{"formula": "orthorhombic AgBaLaSe₂Te", "sg": "No. 63", "xc": "r²SCAN", "bandgap (r2SCAN, SOC not included) [eV]": 1.61}
{"formula": "tetragonal AgGaSe₄Sn", "sg": "No. 82", "xc": "r²SCAN", "bandgap (r2SCAN, SOC not included) [eV]": 1.24, "measured": "AgGaSe4Sn (tetragonal): band gap 1.7 eV"}
{"formula": "orthorhombic Rb₂S₂TeZr", "sg": "No. 63", "xc": "r²SCAN", "bandgap (r2SCAN, SOC not included) [eV]": 1.53}
{"formula": "orthorhombic NH₄NaSO₄·2H₂O", "sg": "No. 19", "xc": "r²SCAN", "bandgap (r2SCAN, SOC not included) [eV]": 5.81}
{"formula": "FrBi4F13", "sg": "I-4", "xc": "r²SCAN", "bandgap (r2SCAN, SOC not included) [eV]": 5.56}
{"formula": "tetragonal ClNZn₂", "sg": "No. 122", "xc": "r²SCAN", "bandgap (r2SCAN, SOC not included) [eV]": 2.24, "measured": "ClNZn2 (Pna21): band gap 3.21 eV"}
{"formula": "trigonal Cl₆MgSbTl", "sg": "No. 149", "xc": "r²SCAN", "bandgap (r2SCAN, SOC not included) [eV]": 3.37}